DFT results

Crystal	Space group	Case	Theory	Remark	Result	experimental value
MgZnO2	R-3m, rhombohedral	-	r2SCAN	-	Pugh's ductility index (B/G) 1.94; longitudinal sound velocity 7.54 km s⁻¹; transverse wave speed c_T 4.17 km s⁻¹; v_m 4.64 km s⁻¹; Debye temperature 653 K; minimum lattice thermal conductivity 2.0 W/mK	-
RhPtZn	Pm, monoclinic	-	r2SCAN	-	DOS at the Fermi level (SOC included) 0.62 per eV per atom; atomisation energy per atom including spin-orbit effects 4.30 eV per atom	-
HfNi12Ga3	P4/mmm, tetragonal	-	r2SCAN	-	Ga 4p electron count per atom (filled states) 2.5; occupied Ga 4p band centre relative to E_F -4.33 eV	-
antiferrodistortive strontium titanate	-	cerium dopant on a strontium site, sublattice concentration 1/8	HSE06	doubtful: it includes the strain energy of another functional's geometry	energy of substitution -1.44 eV	-
AlB3P2Bi2	Cmm2, orthorhombic	-	LAK	-	volume 18.8 Å³ per atom	-
Ba8CaAu4	C2/m, monoclinic	-	r2SCAN	-	G 6.4 GPa; E 16.8 GPa; transverse contraction ratio 0.30; volumetric mass density 5.01 g/cm^3; bulk modulus of elasticity 14.2 GPa; universal elastic anisotropy (A_U) 0.40	-
Mg2Pd6B	Fm-3m, cubic	+3% uniaxial deformation along [110], cell otherwise fixed	PBEsol	-	density of states N(E) averaged over approximately E_F ± 0.2 eV 0.370 states/eV per atom; energy relative to the unstrained structure 8.848 meV atom⁻¹; axial stress under uniaxial loading (tensile positive) 6.462 GPa	-
thortveitite-type manganese pyrophosphate	-	-	r²SCAN+rVV10	-	volume 11.3 Å³ per atom	volume 11.45 Å³/atom (diffraction)